Computed values

Cu3Au-type InNi3, +1.8% shear strain between [110] and [001] | PBEsol+DMFT | electronic heat capacity coefficient γ 26.788 mJ/(mol K²); vs experiment: InNi3 (P63/mmc): Sommerfeld coefficient = 51.6 mJ/(mol K²) (with the phonons' share taken from Ni₃Sn, at a low temperature, from the heat capacity, on a sintered polycrystal)
Co6Li2CdSi3 (space group Cmmm) | PBEsol+DMFT | electronic heat capacity coefficient γ 15.66 mJ/(mol K²)
InPdPtSc (space group F-43m) | PBEsol+DMFT | electronic heat capacity coefficient γ 4.372 mJ/(mol K²)
CuPdRuNb (space group Pmmm) | PBEsol+DMFT | electronic heat capacity coefficient γ 2.224 mJ/(mol K²)
VMo2Se6 (space group Cm) | PBEsol+DMFT | electronic heat capacity coefficient γ 14.580 mJ/(mol K²)
AlRh2Ta (space group P4/mmm) | PBEsol+DMFT | electronic heat capacity coefficient γ 4.716 mJ/(mol K²)
NiSiGe (space group P4/nmm), 1 + 1 superlattice | PBEsol+DMFT | electronic heat capacity coefficient γ 2.415 mJ/(mol K²)
Au2Pd6V (space group C2/m) | PBEsol+DMFT | electronic heat capacity coefficient γ 37.764 mJ/(mol K²)
RuCo3Ni (space group R3m) | PBEsol+DMFT | electronic heat capacity coefficient γ 55.30 mJ/(mol K²)
Rh4Co (space group I4/m), (110) surface, 12.5 Å film | PBEsol+DMFT | electronic heat capacity coefficient γ 43.200 mJ/(mol K²)
InV2 (space group I4/mmm) | PBEsol+DMFT | electronic heat capacity coefficient γ 6.783 mJ/(mol K²)
AgNi2S4 (space group P2/m), -2.4% biaxial strain in the (001) plane | PBEsol+DMFT | electronic heat capacity coefficient γ 5.054 mJ/(mol K²)
AlMn2Ta (space group Fm-3m) | PBEsol+DMFT | electronic heat capacity coefficient γ 28.984 mJ/(mol K²)
CoZrSi (space group Cmcm) | PBEsol+DMFT | electronic heat capacity coefficient γ 3.825 mJ/(mol K²)
Pd3Mo2(001) surface (space group I4/mmm), 9.9 Å film | PBEsol+DMFT | electronic heat capacity coefficient γ 10.795 mJ/(mol K²)
AgTi (space group Pm-3m) | PBEsol+DMFT | electronic heat capacity coefficient γ 19.428 mJ/(mol K²)
Ru2ScP2(100) surface (space group I4/mmm), 4.0 Å film | PBEsol+DMFT | electronic heat capacity coefficient γ 11.615 mJ/(mol K²)
MoSi2-type PdTi2, +2.25% shear strain between [100] and [001] | PBEsol+DMFT | electronic heat capacity coefficient γ 5.091 mJ/(mol K²)
AlAuTi (space group P-6m2) | PBEsol+DMFT | electronic heat capacity coefficient γ 8.319 mJ/(mol K²)
Au3Mo4O12 (space group Im-3), +1% biaxial strain in the (001) plane | PBEsol+DMFT | electronic heat capacity coefficient γ 18.85 mJ/(mol K²)
Ni3Si (space group Pm-3m) | PBEsol+DMFT | electronic heat capacity coefficient γ 7.152 mJ/(mol K²)
VHfSi (space group P4/nmm) | PBEsol+DMFT | electronic heat capacity coefficient γ 3.405 mJ/(mol K²)
PtCo2 (space group P-3m1), +2% biaxial strain in the (0001) plane | PBEsol+DMFT | electronic heat capacity coefficient γ 56.58 mJ/(mol K²)
AgPd3O6 (space group Cmmm) | PBEsol+DMFT | electronic heat capacity coefficient γ 11.76 mJ/(mol K²)